- trigonal Te (P3121), on the r2SCAN+rVV10 structure: CAM-B3LYP computed E_g (direct) 2.90 eV; vs lab value: band gap 0.33 eV
- LaYI2Cl4 (R32): HSE06 computed E_g (direct) 4.70 eV, density 2.83 g/cc, formation energy with respect to competing phases 35 meV per atom
- WP2Se7 (P-1): r²SCAN+rVV10 computed E_g (direct) 1.09 eV
- CaAgTeBr (R-3m): HSE06 computed E_g (direct) 2.59 eV, bandgap calculated with spin–orbit coupling (SOC) 2.34 eV, computed E_g^dir (with SOC) 2.34 eV
- C5H9N3S (P-1): r²SCAN+rVV10 computed E_g (direct) 2.83 eV
- Ba2OsO6 (Fm-3m): HSE06 computed E_g (direct) 2.28 eV, bandgap calculated with spin–orbit coupling (SOC) 2.20 eV
- Cu3NbSe2S2 (Cmm2): HSE06 computed E_g (direct) 2.85 eV
- Sr2YBiSe5 (Pnma): r²SCAN computed E_g (direct) 1.87 eV
- Ca12Al14O33 (I-4), single point on the r2SCAN geometry: CAM-B3LYP computed E_g (direct) 6.06 eV; vs lab value: Ca12Al14O33 (C12A7, I-43d): band gap 7.0 eV
- Ac(SO4)F (C2/m): HSE06 computed E_g (direct) 7.54 eV, bandgap calculated with spin–orbit coupling (SOC) 7.54 eV, computed E_g^dir (with SOC) 7.54 eV
- ordered Cs0.5Rb0.5YbBi (P4mm): HSE06 computed E_g (direct) 1.39 eV, bandgap calculated with spin–orbit coupling (SOC) 0.89 eV, computed E_g^dir (with SOC) 0.89 eV
- AgInTiTe3 (P2_1/m): HSE06 computed E_g (direct) 0.26 eV, bandgap calculated with spin–orbit coupling (SOC) 0.19 eV, computed E_g^dir (with SOC) 0.30 eV
- Cs2AgAlSb2 (Ibam): HSE06 computed E_g (direct) 0.72 eV, bandgap calculated with spin–orbit coupling (SOC) 0.53 eV, computed E_g^dir (with SOC) 0.58 eV
- TlInBrCl (R3m): HSE06 computed E_g (direct) 2.33 eV, bandgap calculated with spin–orbit coupling (SOC) 2.06 eV, computed E_g^dir (with SOC) 2.22 eV
- ordered RbGa0.5Al0.5Sn2 (P2_1): HSE06 computed E_g (direct) 1.08 eV
- Sr2TeCl2 (P-3m1): HSE06 computed E_g (direct) 4.19 eV, bandgap calculated with spin–orbit coupling (SOC) 3.61 eV, computed E_g^dir (with SOC) 3.93 eV
- In3NpBr7 (Cm): r²SCAN+rVV10 computed E_g (direct) 0.45 eV, bandgap calculated with spin–orbit coupling (SOC) 0.39 eV
- C10H22N4O10 (C2): HSE06 computed E_g (direct) 4.50 eV, bandgap calculated with spin–orbit coupling (SOC) 4.44 eV
- LiCdAs (P4/nmm): HSE06 computed E_g (direct) 0.63 eV
- ordered Na0.5Li0.5BaH3 (Fm-3m): r²SCAN computed E_g (direct) 2.76 eV
- NiV2O6 (C2/c): HSE06 computed E_g (direct) 3.93 eV
- ordered CdTe0.25Se0.25S0.5 (I-4): HSE06 computed E_g (direct) 1.64 eV, density 5.24 g/cc, formation energy with respect to competing phases 20 meV per atom
- WO3 (Pm-3m): GW (G₀W₀@r²SCAN) computed E_g (direct) 2.66 eV, QP weight at the VBM 0.70, renormalisation factor Z at the conduction-band minimum 0.78, bandgap calculated with spin–orbit coupling (SOC) 1.33 eV, computed E_g^dir (with SOC) 2.40 eV; vs lab value: WO3 (P21/c): smallest direct gap 3.5 eV (direct optical gap, photoelectrochemical), band gap 2.75 eV
- Bi2Ge2S5 (P-3m1): HSE06 computed E_g (direct) 1.03 eV
- Li2Cr2(HPO4)3(PO4) (P1): HSE06 computed E_g (direct) 0.25 eV
- CrAt3 (R-3): HSE06 computed E_g (direct) 1.43 eV
- C13H9ClO4 (P2_1): HSE06 computed E_g (direct) 2.85 eV, bandgap calculated with spin–orbit coupling (SOC) 2.83 eV
- zincblende BP (F-43m), single point on the r2SCAN geometry: G₀W₀@r²SCAN computed E_g (direct) 4.54 eV; vs lab value: BP (F-43m): smallest direct gap 4.25 eV (film, photo- and electroreflectance)
- Y2CTe (R3m): HSE06 computed E_g (direct) 0.93 eV, bandgap calculated with spin–orbit coupling (SOC) 0.00 eV
- Gd5As2O10I (C2/m): HSE06 computed E_g (direct) 4.07 eV, bandgap calculated with spin–orbit coupling (SOC) 4.03 eV
- BiCoIrO6 (P42nm): r²SCAN+U computed E_g (direct) 0.39 eV
- Cd3VCl8 (R-3m): HSE06 computed E_g (direct) 3.21 eV